{"formula": "M-YTaO4", "sg": "C2/c", "xc": "HSE06", "theoretical min. direct gap [eV]": 5.91, "bandgap calculated with spin–orbit coupling (SOC) [eV]": 5.75, "theoretical smallest direct gap including spin–orbit coupling (SOC) [eV]": 5.91, "experiment": "optical gap 5.0 eV (single crystal, absorption edge from Tauc plots of polarized transmittance), band gap 5.0 eV (transmittance)"}
{"formula": "tungsten trioxide", "sg": "Pc", "xc": "HSE06", "theoretical min. direct gap [eV]": 3.81, "mass per unit volume [g/cc]": 6.77, "energy relative to competing phases [meV per atom]": 17, "experiment": "WO3 (P21/c): smallest direct gap 3.5 eV (direct optical gap, photoelectrochemical); WO3 (α): density 7.29 g/cm³ (theoretical (X-ray) density)"}
{"formula": "P1 Rb1 Se6", "sg": "Pca21", "xc": "revPBE+D3", "theoretical min. direct gap [eV]": 1.75}
{"formula": "Er2 Ho1 Na3 Te6", "sg": "C2/m", "xc": "HSE06", "remark": "4f levels left out", "theoretical min. direct gap [eV]": 2.50, "bandgap calculated with spin–orbit coupling (SOC) [eV]": 1.50, "theoretical smallest direct gap including spin–orbit coupling (SOC) [eV]": 2.36}